triclinic BiGeF5 (P1, #1), free holes; r2SCAN + spin-orbit coupling (remark: The holes are so heavy that they may hop rather than move in bands, which the calculation assumes); thermoelectric power (TEP) at 600 K with doping of 1e+18 per cubic centimetre: 780 uV/K; thermoelectric power (TEP) at 600 K with doping of 1e+19 per cubic centimetre: 582 uV/K; thermoelectric power (TEP) at 600 K with doping of 1e+20 per cubic centimetre: 384 uV/K; thermoelectric power (TEP) at 600 K with doping of 1e+21 per cubic centimetre: 188 uV/K
tetragonal BaAl2AuZn (I4mm, #107); PBEsol; lowest zone-center optical phonon frequency (negative if imaginary): 80.95 cm⁻¹; phonon-limited basal-plane resistivity at room temperature: 23.27 micro-ohm cm; phonon-limited electrical resistivity ρ_c at room temperature: 33.86 micro-ohm cm; e-ph coupling constant: 0.525; electron MFP at room temperature: 6.048 nm
InGaN2 (I-42d); r²SCAN; m_e* in the ab plane: 0.098 m_0; electron effective mass along the c axis: 0.095 m_0
cubic TiV2O4 (Fd-3m, #227), at 600 K; r2SCAN+U; phonon thermal conductivity: 13 W m⁻¹ K⁻¹; phonon thermal conductivity of the isotopically pure crystal: 13 W m⁻¹ K⁻¹; phonon thermal conductivity κ_ph in grains of size 100 nm: 8.6 W m⁻¹ K⁻¹; thermal diffusivity α (lattice only): 3.7 mm²/s; isochoric heat capacity Cv: 3.47 MJ/(m³ K); anharmonic phonon linewidth as a percentage of phonon frequency (weighted by heat capacity): 1.7
tetragonal Mg4Pd5Au4 (I4/m, #87); r²SCAN; unscreened Drude plasma energy: 5.29 eV; lowest principal unscreened plasma frequency: 5.13 eV; plasmonic figure of merit −ε′/ε″ at 633 nm: 0.70; fraction of incident sunlight absorbed by an opaque specimen: 32 %; VLT (10 nm film): 31 %; hyperbolic window width: 0.00 eV
orthorhombic Sr2CuAsP (Pmmn, #59); r2SCAN+rVV10; magnitude of C_Q(Cu): 32.9 MHz; highest ν_NQR(Cu): 16.6 MHz; arsenic electric field gradient (V_zz): 15.9 ×10²¹ V/m²; η_Q(As): 0.58; magnitude of C_Q(As): 119 MHz; highest ν_NQR(As): 62.9 MHz
tetragonal BiAl2S4 (P4/nnc, #126), point defect Cl_S, in the growth that favours it most; r2SCAN with HSE06 band edges (remark: further charges may be stable); defect formation energy at mid-gap: 0.72 eV
orthorhombic BaLaAuTeSe2 (Cmcm, #63), point defect N_Se, in the growth that favours it most; r2SCAN+rVV10 with HSE06 band edges (remark: further charges may be stable); defect formation energy at mid-gap: 2.93 eV
monoclinic InCl3 (C2/m, #12); r2SCAN+rVV10; high-frequency edge of the phonon DOS: 304 cm⁻¹; maximum longitudinal phonon frequency at the Gamma point: 301 cm⁻¹; arithmetic mean of the phonon frequencies: 169 cm⁻¹; T_D derived from the average phonon frequency: 323 K; largest phonon DOS gap: 17 cm⁻¹; ZPE: 31.4 meV/atom
Eu2FeH6 (Fm-3m); r²SCAN; hull distance: 0.0 meV/atom; crystal binding energy relative to isolated atoms: 3.14 eV per atom; density: 6.34 g/cm³
rhombohedral CmTlPo2 (R-3m, #166); r2SCAN+rVV10; average QTAIM charge on Cm: 1.55 e; average net Bader charge per Tl atom: 0.43 e; average net Bader charge per Po atom: -0.99 e
orthorhombic Ti3Pt2PdCu2Al (Amm2, #38); HSE06; calculated VBM–CBM gap: 0.00 eV
trigonal RbPtO6I(11-20) slab (P312, #149), 5.2 Å film; HSE06; average distance from each atom to its closest neighbor: 1.921 Å; slab thickness between the outermost nuclei: 4.638 Å; smallest interatomic separation: 1.767 Å
1T-HfTe2 (P-3m1); AM05; longitudinal sound speed: 2.15 km/s; v_T: 1.41 km/s; Debye temperature θ_D: 137 K
tetragonal SrTcPH (P4/nmm, #129); r²SCAN; volume-normalized absorption cross section of a small nanosphere in water (400–700 nm): 15 μm²/μm³; volume-normalized absorption cross section of a small nanosphere in water (700–1350 nm): 9.0 μm²/μm³
tetragonal AgTe2Se3 (I4/mmm, #139); r2SCAN+rVV10; ΔE_f: -0.01 eV per atom
tetragonal Ni12Sn3Te (P4/mmm, #123); r²SCAN; L* (CIELAB colour): 82; CIELAB a* (+ red, − green): 1; CIELAB b* (+ yellow, − blue): 13; colour coordinate C* (CIELAB): 13
tetragonal AgZn2InS4 (I-42m, #121); r²SCAN; square root of the c-axis mean-square displacement (MSD) of Ag at 298 K: 0.146 Å; 298 K rms displacement ⟨u_⊥c²⟩^(1/2) of silver atoms: 0.157 Å; square root of the c-axis mean-square displacement (MSD) of Zn at 298 K: 0.115 Å; 298 K rms displacement ⟨u_⊥c²⟩^(1/2) of zinc atoms: 0.114 Å; square root of the c-axis mean-square displacement (MSD) of In at 298 K: 0.098 Å; 298 K rms displacement ⟨u_⊥c²⟩^(1/2) of indium atoms: 0.110 Å
β-AlGaO3/β-Al1.25In0.25Ga0.5O3 interface, coherently strained to (010)-oriented β-Al1.25In0.25Ga0.5O3; a dielectric-dependent hybrid + spin-orbit coupling; conduction band lineup (second layer measured from the first layer): -0.370 eV; calculated energy gap of the first layer: 6.285 eV; calculated energy gap of the second layer: 6.031 eV
cubic HgIn2S4 (Fd-3m, #227), on the r2SCAN structure; CAM-B3LYP; calculated minimum vertical gap between the valence and conduction bands: 4.17 eV [measured: smallest direct gap 1.75 eV (optical reflection)]
hexagonal ErCl2(0001) slab (P6_3/mmc, #194); r2SCAN+rVV10; γ_surf: 0.12 J/m²
hexagonal TbCo4B (P6/mmm, #191); r²SCAN; interband imaginary permittivity ε″ at 0.5 eV: 76; interband imaginary permittivity ε″ at 0.75 eV: 57; interband imaginary permittivity ε″ at 1 eV: 49; interband imaginary permittivity ε″ at 1.25 eV: 36; interband imaginary permittivity ε″ at 1.5 eV: 31; interband imaginary permittivity ε″ at 2 eV: 22
tetragonal CuHg2AlSe4 (I-4, #82), point defect N_Se, in the growth that favours it most; r2SCAN+rVV10 with HSE06 band edges; formation energy at the VBM for charge state +1: 4.16 eV; formation energy at the VBM for charge state 0: 3.47 eV; formation energy at the VBM for charge state -1: 3.50 eV
hexagonal Ba3RhN3 (P6_3/m, #176); r²SCAN; maximum ρλ over the transport axes: 392 ×10⁻¹⁶ Ω m²; current spin polarization: 36 %